crystal	space group	case	functional	remark	result	observed
SnSe2	Fd-3m	-	r²SCAN+rVV10	-	bulk modulus 40 GPa	-
Cs2HKTe	P4/mmm, tetragonal	-	r²SCAN+SOC	-	valence split off energy 0.67 eV; valence spin splitting 0.00 meV; valence spin splitting coefficient α 0.00 eV Å; conduction spin splitting 0.00 meV; conduction spin splitting coefficient α 0.00 eV Å	-
ordered Si0.5Sn0.5	P-3m1, trigonal	(10-10)-oriented surface, 3.7 Å film, hydrogen-capped	r2SCAN	-	surface ionization energy 5.03 eV	-
Li2PtSn	F-43m, cubic	-	r²SCAN+rVV10	-	formation energy -0.67 eV per atom	-
AgMg6Sn	P4/mmm, tetragonal	-	r2SCAN	-	absorption of a small sphere in water (400 to 700 nm) 10 μm²/μm³; absorption of a small sphere in water (700 to 1350 nm) 2.5 μm²/μm³	-
Cu2GaTi	P4/mmm, tetragonal	-	LDA	-	volume 13.0 Å³ per atom	-
CaY6Te8	Fm-3m	-	r²SCAN+rVV10	-	formation energy -1.66 eV per atom	-
BaWO4	P21/c	-	r²SCANh	without LO-TO splitting	highest zone-center phonon frequency 943 cm⁻¹	BaWO4 (scheelite, I41/a): highest zone-centre phonon 926 cm⁻¹ (single crystal, 300 K, Raman scattering)
CdMgP4Si2	I-4, tetragonal	-	r2SCAN	-	elastic constant (C16) -0.8 GPa	-
L12 AgCu3	Pm-3m	-	r2SCAN	-	density of states within about 0.2 eV of the Fermi level 0.296 states/eV per atom	-
Ge2HfO7Sr	C2, monoclinic	at 300 K	r2SCAN	-	frequency below which heat is carried in 100 nm grains (50%) 83 cm-1; frequency below which heat is carried in 100 nm grains (90%) 278 cm-1	-
Ga7Ta3	C2/m, monoclinic	-	r2SCAN	-	colour CIELAB (L*) 78; colour CIELAB (a*) -1; colour CIELAB (b*) 1; colour CIELAB (C*) 1	-